- MoNb2N3 (P-6m2): GGA-PBEsol bulk resistivity at room temperature 43.4 μΩ·cm
- La₂Ni₂I (Ama2): r2SCAN meta-GGA bulk resistivity at room temperature 154.7 μΩ·cm
- KC₃ (P3̄m1): GGA-PBEsol bulk resistivity at room temperature 10.8 μΩ·cm
- LiNi6Si4 (P-6m2): r2SCAN meta-GGA bulk resistivity at room temperature 26.2 μΩ·cm
- fluorite-type LaH₂, -1.5% (001) biaxial strain: GGA-PBEsol bulk resistivity at room temperature 16.0 μΩ·cm; vs experimental value: unstrained LaH2 (Fm-3m): resistivity = 30 μΩ cm (295 K)
- TiHfC2 (I41/amd): GGA-PBEsol bulk resistivity at room temperature 17.2 μΩ·cm
- HfWC (P3m1): r2SCAN meta-GGA (remark: doubtful) bulk resistivity at room temperature 90.3 μΩ·cm
- β-brass (CuZn) (Pm3̄m), pressurized to 4 GPa: r2SCAN meta-GGA bulk resistivity at room temperature 3.6 μΩ·cm; vs experimental value: CuZn (β, Pm-3m) at ambient pressure: resistivity = 4 μΩ cm (298 K, ordered, approximate, read from composition curve)